DFT results

## BaSrCa (Fmm2)
r2SCAN results
magnetic moment: 0.00 μB per atom

## Ag3OsBr2F6 (C2/m, no. 12)
r2SCAN results
magnetic moment: 0.00 μB per atom

## GaSiO2(BO3) (C2/c)
r2SCAN results
magnetic moment: 0.00 μB per atom

## Tm4LuOsTe4 (P-1)
r2SCAN+rVV10 results
remark: 4f moments left out
magnetic moment: 0.05 μB per atom

## half-Heusler MnIrSn
PBE+D3 results
remark: in its own antiferromagnetic order
magnetic moment: 0.00 μB per atom

## Ca2FeMoO6 (P4/mmm, no. 123)
PBEsol results
remark: doubtful
magnetic moment: 0.28 μB per atom
measured: Ca2FeMoO6 (monoclinic double perovskite, P21/c): saturation moment per atom 0.37 μB (ceramic, SQUID magnetometry)

## Ba4SrCa4 (I4/mmm)
r2SCAN results
magnetic moment: 0.00 μB per atom

## Pd5Bi2 (C2/m, no. 12)
r2SCAN results
magnetic moment: 0.00 μB per atom

## Li9NS3 (Pm-3m)
r2SCAN results
magnetic moment: 0.00 μB per atom

## Cr2RuSe4 (P-1, no. 2)
r2SCAN results
magnetic moment: 0.00 μB per atom

## Cs3BaPb2Po(CO3)2F3 (P3m1, no. 156)
r2SCAN results
magnetic moment: 0.00 μB per atom

## Mn3(SeO3)3·H2O (P-1, no. 2)
r2SCAN+U results
magnetic moment: 0.00 μB per atom

## ScTa2Al4 (I4/mmm, no. 139)
r2SCAN results
magnetic moment: 0.00 μB per atom

## AlBO3 (P6322)
HSE06 results
magnetic moment: 0.00 μB per atom

## Mg2HfN2 (P6_3mc, no. 186)
r2SCAN+rVV10 results
magnetic moment: 0.00 μB per atom

## TiCo2Zn (Fm-3m, no. 225)
r2SCAN results
magnetic moment: 0.00 μB per atom